First-principles data

Ca2(C2O4)(O2) (C2/m) by r2SCAN meta-GGA → volume per atom 12.1 A^3/atom [measured: Ca2(C2O4)(O2) (R-3c): volume = 12.14 Å³/atom (diffraction)]
tetragonal LiCuAl2Se4 (I-4, #82) by r2SCAN meta-GGA → volume per atom 22.2 A^3/atom
trigonal CsNaCrCl6 (P312, #149) by HSE06 hybrid DFT → volume per atom 34.0 A^3/atom
Ge2Si (C2) by r2SCAN meta-GGA → volume per atom 21.8 A^3/atom
Au3In2 (P-3m1) by r2SCAN-L → volume per atom 21.9 A^3/atom
orthorhombic Hf2Ti2CN3 (Pmmm, #47) by DFT (PBEsol) → volume per atom 10.6 A^3/atom
monoclinic Sr2In2Bi3 (C2/m, #12) by r2SCAN+rVV10 → volume per atom 34.5 A^3/atom
triclinic AgOsOCl4 (P-1, #2) by r2SCAN+rVV10 → volume per atom 21.9 A^3/atom